Simulation summary

InCoTlF$_{6}$ (C2/m) by r2SCAN+U => c-axis electron effective mass 0.67 mₑ, electron effective mass m$_{e}$* along the b direction 2.2 mₑ, electron effective mass m* parallel to the reciprocal axis a* 5.9 mₑ
ZrHf$_{3}$O$_{8}$ (P1) by r2SCAN => Fröhlich α for holes 3.3, Fröhlich α for electrons 3.3
AlZn$_{2}$Hf$_{2}$ (P4/mbm) by r2SCAN => D(E$_{F}$) 0.46 per eV per atom
α-GaAgO$_{2}$ (R$\bar{3}$m), Ag on the Ga site (AgGa) by r2SCAN with HSE06 band edges => number of unpaired electrons (q = +2) 0.00, number of unpaired electrons (q = +1) 1, number of unpaired electrons (q = 0) 2, number of unpaired electrons (q = -1) 1
SnO(001) with an Yb(100) overlayer by r2SCAN+rVV10 => minimum distance across the interface d$_{min}$ 3.57 angstrom, interface dipole barrier -1.36 eV
YBrCl2 (P1) by HSE06+D3 => lowest ω$_{opt}$(Γ) (< 0 if imaginary) 44.14 1/cm
HfPbS$_{3}$ (R$\bar{3}$) by HSE06 => volume per atom 25.1 Å³ per atom [experiment: HfPbS3 (Pnma): volume = 23.40 Å³/atom (diffraction)]
MgTi14O25 (C2/c) by r2SCAN+U => zz component of the Mg electric-field-gradient tensor in its principal axis system -0.33 ×10²¹ V/m², magnesium electric field gradient (EFG) asymmetry parameter 0.21, magnitude of the Mg quadrupole coupling constant 1.61 MHz, highest pure quadrupole resonance frequency of magnesium 0.478 MHz
anti-K2NiF4-type Ca$_{4}$Sb$_{2}$O by r2SCAN+rVV10 => volume per atom 25.2 Å³ per atom [experiment: volume = 25.53 Å³/atom (diffraction)]
Ta3AlC2 (P63/mmc), Mo substituting for Ta (3-fold site), 1 in 24 by HSE06 => substitution energy E$_{sub}$ 1.06 eV
Bi$_{3}$AgO$_{6}$ (P2$_{1}$/c) by r2SCAN => number of electrons in occupied 4d states per Ag atom 9.8, mean energy of the filled silver 4d states measured from the valence band edge -1.86 eV, number of electrons in occupied 6s states per Bi atom 1.5, mean energy of the filled bismuth 6s states measured from the valence band edge -8.81 eV, number of electrons in occupied 6p states per Bi atom 1.3, mean energy of the filled bismuth 6p states measured from the valence band edge -4.15 eV
RhNaFr$_{2}$F$_{6}$ (Fm$\bar{3}$m) by r2SCAN => volume per atom 17.4 Å³ per atom
WV$_{8}$Hf$_{3}$ (P3m1) by r2SCAN => interband ε$_{2}$ at 3 eV 20, interband ε$_{2}$ at 5 eV 9.4
GaZn$_{2}$AgS$_{4}$ (Pmn2$_{1}$), (120) surface by r2SCAN => γ$_{surf}$ 0.42 J/m^2
ZnMn2Cl6 (C2/c) by r2SCAN+U+rVV10 => energy offset ΔE to the next same-spin valence band 0.00 eV
RbSeO$_{2}$Cl (P2$_{1}$/m) by r2SCAN => m$_{e}$*[100] 0.22 mₑ, electron effective mass m$_{e}$* along the b direction 5.4 mₑ
TaCrSe$_{5}$ (P2$_{1}$/m) by r2SCAN+rVV10 => ρλ figure of merit along the worst transport axis 233 ×10⁻¹⁶ Ω m², spin polarization of the current 10 %
rutile MgF$_{2}$, evaluated at temperature T = 300 K by r2SCAN => force from third-order IFCs as % of that from second-order IFCs at classical thermal displacements 18, percent 4-phonon contribution to τ⁻¹ of heat-carrying phonons 8, coherences' conductivity κ$_{C}$ as a percentage of total lattice thermal conductivity 2
Sr6CaMg5 (Cmmm), Mg 2p core level, reference: magnesium, in space group 194 by r2SCAN => electron binding energy with the Fermi level taken as zero 49.24 eV, core-level binding energy shift -0.26 eV, initial-state component of the XPS chemical shift -0.05 eV, final-state relaxation component of ΔBE -0.21 eV
SnBaN$_{2}$ (I$\bar{4}$2d) by PBEsol => CBM effective mass 0.28 mₑ
Sm(SeO3)Cl (Pnma), (001) surface, ending in OCl over Se, from the bulk band edges by r2SCAN (remark: 4f levels left out) => E$_{vac}$ − E$_{CBM}$ 2.62 eV
a-Hf$_{36.2}$Al$_{2.7}$O$_{30.6}$N$_{30.6}$ by r2SCAN+rVV10 (remark: a learned potential made the glass; this method failed its lab check; its conductivities tend to be low) => Allen-Feldman thermal conductivity at 100 K 0.402 W/mK, Allen-Feldman thermal conductivity at 150 K 0.544 W/mK, Allen-Feldman thermal conductivity at 200 K 0.658 W/mK, Allen-Feldman thermal conductivity at 250 K 0.743 W/mK, Allen-Feldman thermal conductivity at 400 K 0.885 W/mK, Allen-Feldman thermal conductivity at 500 K 0.930 W/mK
rhombohedral TiBaO$_{3}$, +3% (10$\bar{1}$0) biaxial strain by r2SCAN => lowest ω$_{opt}$(Γ) (< 0 if imaginary) 148.8 1/cm
half-Heusler RhZrSb by HSE06 => calculated band-gap energy 1.54 eV
Hf3Mn2Zn (P4/mmm) by r2SCAN => ρλ figure of merit along the worst transport axis 32.8 ×10⁻¹⁶ Ω m², spin polarization of the current 8 %
SnCa$_{6}$S$_{8}$ (Fm$\bar{3}$m) by r2SCAN => low-frequency dielectric constant 10.4
PbSeO4 (P21/c) by r2SCAN => lattice vibrational free energy at 50 K 63 meV atom⁻¹, lattice vibrational free energy at 100 K 59 meV atom⁻¹, lattice vibrational free energy at 200 K 43 meV atom⁻¹, lattice vibrational free energy at 298 K 20 meV atom⁻¹, lattice vibrational free energy at 600 K -90 meV atom⁻¹, lattice vibrational free energy at 1000 K -289 meV atom⁻¹
K2PdAs2Se6 (P-3) by r2SCAN+rVV10 => mean Bader effective charge Q$_{B}$ of K 0.81 e, mean Bader effective charge Q$_{B}$ of Pd 0.37 e, mean Bader effective charge Q$_{B}$ of As 0.51 e, mean Bader effective charge Q$_{B}$ of Se -0.50 e
InCsBr$_{2}$ (C2/c) by r2SCAN => unit-cell parameter a 10.53 angstrom, b 9.538 angstrom, unit-cell edge length c 8.151 angstrom, ρ$_{calc}$ 3.998 g/cm3, mean nearest-neighbor separation 3.100 angstrom, lattice parameter β (conventional cell) 124.2 °
Sn$_{3}$O$_{4}$ (P2$_{1}$/c), Cu dopant on a Sn site (CuSn) (6-fold site), on 1 of 12 sublattice sites by r2SCAN (remark: doubtful: the moment doesn't fit the electron count, so bands are partly filled on this k-mesh) => total spin magnetic moment of the cell 1.802 μ_B, largest local magnetic moment (spin contribution) 0.993 μ_B
BiAgSCl$_{2}$ (Cmcm) by HSE06+SOC => undoped Seebeck coefficient α at 900 K (scattering rate ∝ DOS) -630 μV/K
InCu$_{2}$Pa (Fm$\bar{3}$m) by r2SCAN with the coupling to phonons => linear specific heat coefficient at the r2SCAN level 7.57 mJ/(mol K²)